First-principles data

Calculations on ZrAl4C4 in P-3m1, No. 164 with DFT-r2SCAN yield a constant-volume heat capacity at 50 K of 8.1 J/(mol K), a constant-volume heat capacity at 100 K of 42.3 J/(mol K), a constant-volume heat capacity at 200 K of 109.8 J/(mol K), a constant-volume heat capacity at 298 K of 152.1 J/(mol K), a constant-volume heat capacity at 600 K of 200.7 J/(mol K) and a constant-volume heat capacity at 1000 K of 215.1 J/(mol K). Calculations on GeAsP in P21, No. 4 with r2SCAN+rVV10 yield a constant-volume heat capacity at 50 K of 17.4 J/(mol K), a constant-volume heat capacity at 100 K of 38.4 J/(mol K), a constant-volume heat capacity at 200 K of 60.0 J/(mol K), a constant-volume heat capacity at 298 K of 67.2 J/(mol K), a constant-volume heat capacity at 600 K of 72.9 J/(mol K) and a constant-volume heat capacity at 1000 K of 74.1 J/(mol K). In experiments on Ga2Te3 (F-43m), the heat capacity is 129.58 J/(mol K) (298 K). Calculations on Ga2Te3 in Cc, No. 9 with r2SCAN+rVV10 yield a constant-volume heat capacity at 50 K of 56.0 J/(mol K), a constant-volume heat capacity at 100 K of 93.0 J/(mol K), a constant-volume heat capacity at 200 K of 114.5 J/(mol K), a constant-volume heat capacity at 298 K of 120.0 J/(mol K), a constant-volume heat capacity at 600 K of 123.5 J/(mol K) and a constant-volume heat capacity at 1000 K of 124.5 J/(mol K). In experiments on La3TiSb5 (P63/mcm), the heat capacity is 224 J/(mol K) (single crystal, 300 K, relaxation calorimetry). With r2SCAN+rVV10, we obtain for La3TiSb5 in P63/mcm, No. 193 a constant-volume heat capacity at 50 K of 103.5 J/(mol K), a constant-volume heat capacity at 100 K of 177.3 J/(mol K), a constant-volume heat capacity at 200 K of 210.6 J/(mol K), a constant-volume heat capacity at 298 K of 217.8 J/(mol K), a constant-volume heat capacity at 600 K of 223.2 J/(mol K) and a constant-volume heat capacity at 1000 K of 224.1 J/(mol K). Calculations on K2BeF4 in Pnma, No. 62 with DFT-r2SCAN yield a constant-volume heat capacity at 50 K of 42.7 J/(mol K), a constant-volume heat capacity at 100 K of 85.4 J/(mol K), a constant-volume heat capacity at 200 K of 123.9 J/(mol K), a constant-volume heat capacity at 298 K of 142.1 J/(mol K), a constant-volume heat capacity at 600 K of 163.1 J/(mol K) and a constant-volume heat capacity at 1000 K of 170.1 J/(mol K). Calculations on KOH·H2O in P21/c with DFT-r2SCAN yield a constant-volume heat capacity at 50 K of 22.2 J/(mol K), a constant-volume heat capacity at 100 K of 46.2 J/(mol K), a constant-volume heat capacity at 200 K of 67.2 J/(mol K), a constant-volume heat capacity at 298 K of 79.8 J/(mol K), a constant-volume heat capacity at 600 K of 104.4 J/(mol K) and a constant-volume heat capacity at 1000 K of 121.2 J/(mol K). With DFT-r2SCAN, we obtain for half-Heusler HfNiSn in F-43m, No. 216 a constant-volume heat capacity at 50 K of 20.1 J/(mol K), a constant-volume heat capacity at 100 K of 48.0 J/(mol K), a constant-volume heat capacity at 200 K of 66.0 J/(mol K), a constant-volume heat capacity at 298 K of 70.8 J/(mol K), a constant-volume heat capacity at 600 K of 73.8 J/(mol K) and a constant-volume heat capacity at 1000 K of 74.4 J/(mol K). Calculations on Ba2TiOF6 in Cc with DFT-r2SCAN yield a constant-volume heat capacity at 50 K of 54 J/(mol K), a constant-volume heat capacity at 100 K of 121 J/(mol K), a constant-volume heat capacity at 200 K of 188 J/(mol K), a constant-volume heat capacity at 298 K of 215 J/(mol K), a constant-volume heat capacity at 600 K of 239 J/(mol K) and a constant-volume heat capacity at 1000 K of 246 J/(mol K).